{"formula": "Ga2O3 (0001) (R-3c)/Bi2Te3 (0001) (R-3m)", "xc": "r²SCAN+rVV10 with HSE06 band edges", "valence offset (film less substrate) [eV]": -2.07, "conduction offset (film less substrate) [eV]": 2.30}
{"formula": "YRhTe", "sg": "No. 216", "case": "600 K", "xc": "r²SCAN", "frequency below which heat is carried in 100 nm grains (50%) [cm-1]": 80, "frequency below which heat is carried in 100 nm grains (90%) [cm-1]": 123}
{"formula": "Fe3CoSi4", "sg": "R3", "xc": "r²SCAN", "log moment slope with log volume": 1.76, "hydrostatic bulk modulus [GPa]": 222}
{"formula": "LaBiSc2O6", "sg": "No. 146", "case": "using the LaBiAl2O6 cell parameters", "xc": "CAM-B3LYP+SOC", "calculated band gap [eV]": 6.18}
{"formula": "CaRh6SbAs3", "sg": "No. 187", "xc": "r²SCAN", "unscreened plasma energy of free electrons [eV]": 2.77, "lowest plasmon [eV]": 20.54, "sunlight absorbed by an opaque piece [%]": 47, "daylight through a 10 nm film [%]": 21, "width of hyperbolic range [eV]": 0.00, "mean interband ε2 from 800 to 2500 nm": 31}
{"formula": "MgZr2O5", "sg": "No. 63", "case": "conduction electrons", "xc": "r²SCAN + SOC", "Seebeck coefficient at 300 K (doping 1e+18 per cm³) [μV/K]": -591, "Seebeck coefficient at 300 K (doping 1e+19 per cm³) [μV/K]": -394, "Seebeck coefficient at 300 K (doping 1e+20 per cm³) [μV/K]": -204, "Seebeck coefficient at 300 K (doping 1e+21 per cm³) [μV/K]": -64}
{"formula": "La4InSbSe2", "sg": "No. 10", "xc": "r²SCAN", "formation energy [eV/atom]": -1.62}
{"formula": "Ni2W(CN)8", "sg": "I4/mcm", "xc": "HSE06", "calculated least direct gap [eV]": 2.53, "calculated band gap with spin-orbit coupling [eV]": 2.52, "calculated least direct gap with spin-orbit coupling [eV]": 2.52}
{"formula": "AgHg2BSe4", "sg": "No. 82", "case": "-1.6% (001) biaxial strain", "xc": "MACE-MPA-0 (machine-learned potential)", "volume [Å³/atom]": 24.9}
{"formula": "LiMgVO4", "sg": "Cmcm", "xc": "r²SCAN", "energy above hull [meV/atom]": 0.0, "cohesive energy [eV/atom]": 5.50, "density [g/cm³]": 3.24}
{"formula": "TlInSeS", "sg": "No. 160", "xc": "r²SCAN", "bulk modulus [GPa]": 49}
{"formula": "MgAuZn2", "sg": "I4/mmm", "xc": "r²SCAN", "lowest optical phonon at the zone centre (negative if imaginary) [cm⁻¹]": 106.4, "resistivity from phonons at 300 K (in the basal plane) [μΩ cm]": 5.796, "resistivity from phonons at 300 K (along c) [μΩ cm]": 11.46, "electron-phonon coupling constant λ": 0.275, "electrons' mean free path at 300 K [nm]": 20.09}
{"formula": "Tb2Ni2In", "sg": "No. 65", "xc": "r²SCAN", "density [g/cm³]": 8.99, "energy above competing phases [meV/atom]": -35, "states at Fermi level [per eV per atom]": 0.53}
{"formula": "Cs3Tb2DyTe6", "sg": "No. 12", "xc": "r²SCAN+rVV10", "remark": "4f levels left out", "energy above hull [meV/atom]": 2, "density [g/cm³]": 5.86, "formation energy with spin-orbit coupling [eV/atom]": -1.653}
{"formula": "Zr2Co5AlB2", "sg": "No. 127", "xc": "r²SCAN", "log moment slope with log volume": 2.92, "hydrostatic bulk modulus [GPa]": 203}
{"formula": "PdInSb", "sg": "P42/mmc", "xc": "r²SCAN+rVV10", "calculated band gap [eV]": 0.00}
{"formula": "Sr5AgAu", "sg": "No. 11", "xc": "r²SCAN", "electrons per atom (filled shells, Ag 4d)": 9.9, "band centre from the Fermi level (filled shells, Ag 4d) [eV]": -5.01, "electrons per atom (filled shells, Au 5d)": 9.9, "band centre from the Fermi level (filled shells, Au 5d) [eV]": -4.80}
{"formula": "MgFeP2O7", "sg": "No. 2", "xc": "r²SCAN+U shifted to the HSE06 gap", "refractive index at long wavelengths": 1.66, "electronic permittivity": 2.74, "refractive index at 589 nm": 1.67, "birefringence at long wavelengths": 0.032, "birefringence at 589 nm": 0.034, "Abbe number": 62}
{"formula": "CrRh6Zn", "sg": "P4/mmm", "xc": "r²SCAN", "resistivity times mean free path along worst axis [×10⁻¹⁶ Ω m²]": 12.0}
{"formula": "AlB2-type yttrium diboride", "expt.": "volume = 11.98 Å³/atom (diffraction)", "xc": "HSE06+D3", "volume [Å³/atom]": 11.6}
{"formula": "La2YB10O19", "sg": "No. 5", "xc": "GGA-PBEsol", "remark": "signs depend on the cell's orientation", "piezoelectric strain coefficient (d14) [pC/N]": -3.1, "piezoelectric strain coefficient (d16) [pC/N]": 0.7, "piezoelectric strain coefficient (d21) [pC/N]": -0.2, "piezoelectric strain coefficient (d22) [pC/N]": 1.6, "piezoelectric strain coefficient (d23) [pC/N]": -0.1, "piezoelectric strain coefficient (d25) [pC/N]": -0.1}
{"formula": "Cd5STeSe3", "sg": "P1", "xc": "WC", "remark": "doubtful: it includes the strain energy of another functional's geometry", "formation energy [eV/atom]": -0.53}
{"formula": "In7GeIrO8", "sg": "No. 216", "case": "Ir 4f7/2 photoelectron line", "xc": "HSE06", "binding energy from the valence band top [eV]": 58.06}
{"formula": "ScWN3", "sg": "No. 161", "case": "conduction electrons", "xc": "HSE06 + SOC", "highest power factor over relaxation time (300 K) [×10¹⁰ W/(m K² s)]": 11, "highest power factor over relaxation time (600 K) [×10¹⁰ W/(m K² s)]": 35, "highest power factor over relaxation time (900 K) [×10¹⁰ W/(m K² s)]": 65}
{"formula": "amorphous Si0.493C0.338N0.169:H (29 at.% H, mass density 2.510 g cm⁻³)", "xc": "r²SCAN with HSE06's shift", "remark": "a learned potential made the glass; this method failed a lab check: refractive index", "refractive index at 633 nm": 2.304}
{"formula": "α-aluminum(III) oxide", "sg": "No. 167", "case": "Zr-C pair (Zr_Al–C_O)", "xc": "PBE0", "remark": "C_O–Zr_Al(-2) is lower with its parts further apart; C_O–Zr_Al(-2) has rearranged away from the named sites; the host may rearrange around C_O–Zr_Al(-2); C_O–Zr_Al(-3) has rearranged away from the named sites; the host may rearrange around C_O–Zr_Al(-3)", "transition level above valence band (-2/-3) [eV]": 8.44}
{"formula": "silicon ditelluride (SiTe2)", "sg": "No. 72", "xc": "r²SCAN+rVV10 and r²SCAN", "electron Frohlich coupling": 0.210, "electron polaron binding [meV]": 8.0, "electron polaron mass [m_e]": 0.39, "mean longitudinal polar phonon [meV]": 38}
{"formula": "VIr2Al8", "sg": "No. 71", "xc": "r²SCAN", "wavelength (dip in reflectance) [nm]": 520, "reflectance (dip in reflectance) [%]": 44}
{"formula": "Mg5SeTe4", "sg": "I-4m2", "xc": "r²SCAN+D3(BJ)", "hole mass (harmonic mean over directions) [m_e]": 0.539}
{"formula": "GaIn2SbTe6", "sg": "No. 6", "xc": "r²SCAN+rVV10", "volume [Å³/atom]": 30.8}
{"formula": "KZnPdCl6", "sg": "No. 5", "xc": "r²SCAN+rVV10", "hole mass (along a) [m_e]": 3.3, "hole mass (along b) [m_e]": 15}
{"formula": "CaBr2·6H2O", "sg": "No. 150", "xc": "r²SCAN", "remark": "signs depend on the cell's orientation", "second-harmonic coefficient (d11) [pm/V]": 0.23}